{"compound": "MgNi5Be4", "space_group": "P4/mmm, tetragonal", "method": "DFT (r2SCAN)", "bulk modulus K [GPa]": 166}
{"compound": "YTi3N4", "space_group": "P6_3/mmc, hexagonal", "method": "GFN1-xTB (tight binding)", "bulk modulus K [GPa]": 161}
{"compound": "Ti6Ga2C", "space_group": "P-3m1, trigonal", "method": "DFT (r2SCAN)", "bulk modulus K [GPa]": 132}
{"compound": "MgLaAu2Zn2", "space_group": "C2/m, monoclinic", "method": "SevenNet-l3i5 (machine-learned potential)", "bulk modulus K [GPa]": 75}
{"compound": "HfZrSbP", "space_group": "P-3m1, trigonal", "method": "DFT (r2SCAN)", "bulk modulus K [GPa]": 124}
{"compound": "Li15Pd4", "space_group": "I-43d, cubic", "method": "DFT (r2SCAN)", "bulk modulus K [GPa]": 30}
{"compound": "Al3Ge", "space_group": "Pm-3m", "method": "DFT-LDA", "bulk modulus K [GPa]": 75}
{"compound": "SrHfPt", "space_group": "P4/nmm", "method": "DFT (r2SCAN)", "bulk modulus K [GPa]": 60}
{"compound": "Hf3CN2", "space_group": "P-3m1, trigonal", "method": "PET-OMAD-S (machine-learned potential)", "bulk modulus K [GPa]": 252}
{"compound": "Sr2Cu4ZnGe3", "space_group": "P-4m2, tetragonal", "method": "DFT (r2SCAN)", "bulk modulus K [GPa]": 78}
{"compound": "AgInSn", "space_group": "P42/mmc", "method": "DFT (PBEsol)", "bulk modulus K [GPa]": 64}
{"compound": "Mg4Sn3GeSb8", "space_group": "P1, triclinic", "method": "PET-OMAD-S (machine-learned potential)", "bulk modulus K [GPa]": 39}
{"compound": "GaAsS4", "space_group": "I-4, tetragonal", "system": "at the lattice parameters of InAsS4", "method": "DFT (r2SCAN)", "bulk modulus K [GPa]": 15}
{"compound": "Y2Rh2Al3", "space_group": "C2/m, monoclinic", "method": "DFT (r2SCAN)", "bulk modulus K [GPa]": 106}
{"compound": "Mn3As2", "space_group": "Cmc2_1, orthorhombic", "method": "DFT (r2SCAN)", "bulk modulus K [GPa]": 60}
{"compound": "Y3RhIn5", "space_group": "P-62m, hexagonal", "method": "DFT (r2SCAN)", "bulk modulus K [GPa]": 77}
{"compound": "MgCdO2", "space_group": "Cm, monoclinic", "method": "DFT (r2SCAN)", "bulk modulus K [GPa]": 113}
{"compound": "La2IrCuAs2O2", "space_group": "P-4m2, tetragonal", "method": "DFT (r2SCAN)", "bulk modulus K [GPa]": 95}
{"compound": "spinel Ge3N4", "method": "RPBE", "bulk modulus K [GPa]": 200, "experiment": "bulk modulus = 295 GPa (γ, spinel, equation of state)"}
{"compound": "Ga3AlAs4", "space_group": "I-42m, tetragonal", "method": "DFT (r2SCAN)", "bulk modulus K [GPa]": 73}
{"compound": "MnAl2Se2S2", "space_group": "C2, monoclinic", "method": "DFT (r2SCAN)", "bulk modulus K [GPa]": 42}
{"compound": "ScCo2Ga4", "space_group": "R-3m", "system": "on the lattice of ScIr2Ga4", "method": "MACE-MPA-0 (machine-learned potential)", "bulk modulus K [GPa]": 62}
{"compound": "Ni2MnGa", "space_group": "I4/mmm, tetragonal", "method": "DFT (r2SCAN)", "bulk modulus K [GPa]": 166, "experiment": "Ni2MnGa (Fm-3m): bulk modulus = 133 GPa"}
{"compound": "In4GaP3Bi2", "space_group": "Imm2, orthorhombic", "method": "PET-OMat-S (machine-learned potential)", "bulk modulus K [GPa]": 44}